r²SCAN predicts that HfZrCN (space group #156) has a lowest Γ-point phonon frequency excluding acoustic modes (imaginary reported as negative) of 159.5 cm⁻¹.
PBEsol gives alpha-LiAlO$_{2}$ (space group #166) a lowest Γ-point phonon frequency excluding acoustic modes (imaginary reported as negative) of 250.7 cm⁻¹, a κ$_{l}$,avg (300 K) of 23.23 W m-1 K-1, a κ$_{L}$ perpendicular to c at 300 K of 29.82 W m-1 K-1, a c-axis lattice thermal conductivity at 300 K of 10.07 W m-1 K-1 and an average lattice thermal conductivity of the isotopically pure crystal at 300 K of 24.11 W m-1 K-1. In the lab, LiAlO2 (P41212) shows a thermal conductivity of 13.5 W/(m K) (300 K, experimental value quoted from Ortiz et al.).
CHGNet 0.3.0 (machine-learned potential) predicts that niccolite (NiAs) (uniaxial strain ∥ [0001]: +0.75%) has a lowest Γ-point phonon frequency excluding acoustic modes (imaginary reported as negative) of 51.42 cm⁻¹.
PBEsol predicts that tetragonal BaO2 (space group I4/mmm) (at 5 GPa) has a lowest Γ-point phonon frequency excluding acoustic modes (imaginary reported as negative) of 193.2 cm⁻¹, a κ$_{l}$,avg (300 K) of 6.752 W m-1 K-1, a κ$_{L}$ perpendicular to c at 300 K of 6.910 W m-1 K-1, a c-axis lattice thermal conductivity at 300 K of 6.435 W m-1 K-1 and an average lattice thermal conductivity of the isotopically pure crystal at 300 K of 6.777 W m-1 K-1.
PET-OMat-S (machine-learned potential) predicts that hexagonal WC has a lowest Γ-point phonon frequency excluding acoustic modes (imaginary reported as negative) of 565.9 cm⁻¹.
PBEsol predicts that Nb$_{3}$Al$_{5}$ (space group #123) has a lowest Γ-point phonon frequency excluding acoustic modes (imaginary reported as negative) of 124.1 cm⁻¹, a ρ$_{ab}$ (phonon-limited, 300 K) of 38.76 μΩ-cm, a phonon-induced electrical resistivity in the c direction at 300 K of 83.50 μΩ-cm and a conduction-electron mean free path at 300 K of 4.897 nm.
PBEsol predicts that KGaSiO$_{4}$ (space group #173) has a lowest Γ-point phonon frequency excluding acoustic modes (imaginary reported as negative) of -27.67 cm⁻¹, an ε$_{∞}$ (isotropic average) of 2.658, a n$_{∞}$ (orientational average) of 1.630 and a birefringence (n$_{e}$ − n$_{o}$) of -0.016. Experimentally, KGaSiO4 (phase not stated) has a refractive index of 1.579 (at 589 nm, greatest principal value).
PBE predicts that GaBP$_{2}$ (space group #156) has a lowest Γ-point phonon frequency excluding acoustic modes (imaginary reported as negative) of 143.8 cm⁻¹.
PBEsol predicts that AlBNAs (space group R3m) has a lowest Γ-point phonon frequency excluding acoustic modes (imaginary reported as negative) of 151.5 cm⁻¹.
r²SCAN predicts that AlB2-type NbB$_{2}$ (space group #191) (uniaxial strain ∥ [11$\bar{2}$0]: -1%) has a lowest Γ-point phonon frequency excluding acoustic modes (imaginary reported as negative) of 418.1 cm⁻¹, an electron-phonon interaction constant lambda of 0.796 and a conduction-electron mean free path at 300 K of 6.710 nm. As measured, unstrained NbB2 (P6/mmm) has an electron–phonon coupling constant of 0.36 (polycrystal, by McMillan's formula, McMillan formula from calorimetric Tc and Debye temperature).
PBEsol predicts that Ir$_{2}$RhPt (space group #99) has a lowest Γ-point phonon frequency excluding acoustic modes (imaginary reported as negative) of 95.46 cm⁻¹, a ρ$_{ab}$ (phonon-limited, 300 K) of 6.441 μΩ-cm, a phonon-induced electrical resistivity in the c direction at 300 K of 8.637 μΩ-cm, an electron-phonon interaction constant lambda of 0.357 and a conduction-electron mean free path at 300 K of 7.795 nm.
PBEsol gives GeSiC$_{2}$ (space group #160) (+3% isotropic strain within the (0001) plane) a lowest Γ-point phonon frequency excluding acoustic modes (imaginary reported as negative) of 161.7 cm⁻¹, a κ$_{l}$,avg (300 K) of 125.7 W m-1 K-1, a κ$_{L}$ perpendicular to c at 300 K of 143.4 W m-1 K-1 and an average lattice thermal conductivity of the isotopically pure crystal at 300 K of 157.4 W m-1 K-1.
PBEsol predicts that Ba$_{2}$CuO$_{2}$Cl (space group #166) (uniaxial strain ∥ [0001]: +1.5%) has a lowest Γ-point phonon frequency excluding acoustic modes (imaginary reported as negative) of 43.26 cm⁻¹, a κ$_{l}$,avg (300 K) of 2.903 W m-1 K-1, a κ$_{L}$ perpendicular to c at 300 K of 3.173 W m-1 K-1, a c-axis lattice thermal conductivity at 300 K of 2.362 W m-1 K-1 and an average lattice thermal conductivity of the isotopically pure crystal at 300 K of 2.918 W m-1 K-1.
PET-OMat-S (machine-learned potential) gives γ-TiAl (space group P4/mmm) (at 8 GPa) a lowest Γ-point phonon frequency excluding acoustic modes (imaginary reported as negative) of 300.7 cm⁻¹.
PET-OMat-S (machine-learned potential) gives RuNiAl$_{2}$ (space group #123) a lowest Γ-point phonon frequency excluding acoustic modes (imaginary reported as negative) of 160.7 cm⁻¹.
r²SCAN gives CuTaW$_{2}$ (space group #99) a lowest Γ-point phonon frequency excluding acoustic modes (imaginary reported as negative) of 116.5 cm⁻¹.
r²SCAN gives AlB2-type MgB2 (space group P6/mmm) (-2.4% biaxial strain in the (11-20) plane) a lowest Γ-point phonon frequency excluding acoustic modes (imaginary reported as negative) of 363.8 cm⁻¹, an electron-phonon interaction constant lambda of 0.626 and a conduction-electron mean free path at 300 K of 21.51 nm. Measurements on unstrained MgB2 (P6/mmm) find an electron–phonon coupling constant of 0.89 (polycrystal, 87.7% dense, by McMillan's formula, McMillan formula with Tc = 39 K).
PET-MAD-S 1.6 (machine-learned potential) predicts that GaAl2PSb2 (space group Cm) has a lowest Γ-point phonon frequency excluding acoustic modes (imaginary reported as negative) of 66.20 cm⁻¹, a κ$_{l}$,avg (300 K) of 23.62 W m-1 K-1 and an average lattice thermal conductivity of the isotopically pure crystal at 300 K of 24.14 W m-1 K-1.
PBEsol gives β-Li$_{3}$Sb a lowest Γ-point phonon frequency excluding acoustic modes (imaginary reported as negative) of 179.3 cm⁻¹.
r²SCAN gives HfNbN$_{2}$ (space group #187) a lowest Γ-point phonon frequency excluding acoustic modes (imaginary reported as negative) of 135.2 cm⁻¹, a ρ$_{ab}$ (phonon-limited, 300 K) of 48.74 μΩ-cm, a phonon-induced electrical resistivity in the c direction at 300 K of 22.17 μΩ-cm, an electron-phonon interaction constant lambda of 0.592 and a conduction-electron mean free path at 300 K of 4.402 nm.
PET-OMAD-S (machine-learned potential) predicts that HfTiC$_{2}$ (space group #141) has a lowest Γ-point phonon frequency excluding acoustic modes (imaginary reported as negative) of 164.2 cm⁻¹.
PBEsol gives wurtzite ZnO a lowest Γ-point phonon frequency excluding acoustic modes (imaginary reported as negative) of 94.81 cm⁻¹, a κ$_{l}$,avg (300 K) of 48.02 W m-1 K-1, a κ$_{L}$ perpendicular to c at 300 K of 45.58 W m-1 K-1, a c-axis lattice thermal conductivity at 300 K of 52.90 W m-1 K-1 and an average lattice thermal conductivity of the isotopically pure crystal at 300 K of 53.32 W m-1 K-1. As measured, it has a thermal conductivity of 60 W/(m K) (ceramic, 298 K, 0.5% porosity), a thermal conductivity of 60 W/(m K) (wurtzite, in the basal plane) and a thermal conductivity of 54 W/(m K) (single crystal, along c, 300 K).
PET-MAD-S 1.6 (machine-learned potential) gives ScCuSn (space group F-43m) a lowest Γ-point phonon frequency excluding acoustic modes (imaginary reported as negative) of 186.4 cm⁻¹.
MACE-MPA-0 (machine-learned potential) predicts that AlB2-type YB2 (space group P6/mmm) has a lowest Γ-point phonon frequency excluding acoustic modes (imaginary reported as negative) of 324.0 cm⁻¹.
PBEsol predicts that Hf2TaC3 (space group P-3m1) has a lowest Γ-point phonon frequency excluding acoustic modes (imaginary reported as negative) of 106.1 cm⁻¹, a ρ$_{ab}$ (phonon-limited, 300 K) of 18.29 μΩ-cm, a phonon-induced electrical resistivity in the c direction at 300 K of 16.69 μΩ-cm, an electron-phonon interaction constant lambda of 0.447 and a conduction-electron mean free path at 300 K of 7.797 nm.
PBEsol gives Nowotny–Juza LiMgAs a lowest Γ-point phonon frequency excluding acoustic modes (imaginary reported as negative) of 248.0 cm⁻¹, a κ$_{l}$,avg (300 K) of 9.952 W m-1 K-1 and an average lattice thermal conductivity of the isotopically pure crystal at 300 K of 10.13 W m-1 K-1.
PET-OMat-S (machine-learned potential) gives wurtzite ZnS (+2.25% isotropic strain within the (0001) plane) a lowest Γ-point phonon frequency excluding acoustic modes (imaginary reported as negative) of 73.31 cm⁻¹.
PET-OMat-S (machine-learned potential) gives CsCl-type LiHg (space group Pm-3m) (+0.75% uniaxial strain along [110]) a lowest Γ-point phonon frequency excluding acoustic modes (imaginary reported as negative) of 236.9 cm⁻¹.
PBEsol predicts that TiNbC (space group #160) has a lowest Γ-point phonon frequency excluding acoustic modes (imaginary reported as negative) of 219.8 cm⁻¹.
PET-MAD-S 1.6 (machine-learned potential) gives Nb$_{2}$MoRu (space group #123) a lowest Γ-point phonon frequency excluding acoustic modes (imaginary reported as negative) of 118.4 cm⁻¹.
MACE-MPA-0 (machine-learned potential) predicts that V$_{6}$Zn$_{2}$CSe (space group #123) has a lowest Γ-point phonon frequency excluding acoustic modes (imaginary reported as negative) of -185.4 cm⁻¹.
PET-OMat-S (machine-learned potential) gives PdSiGe (space group #119) a lowest Γ-point phonon frequency excluding acoustic modes (imaginary reported as negative) of -34.07 cm⁻¹.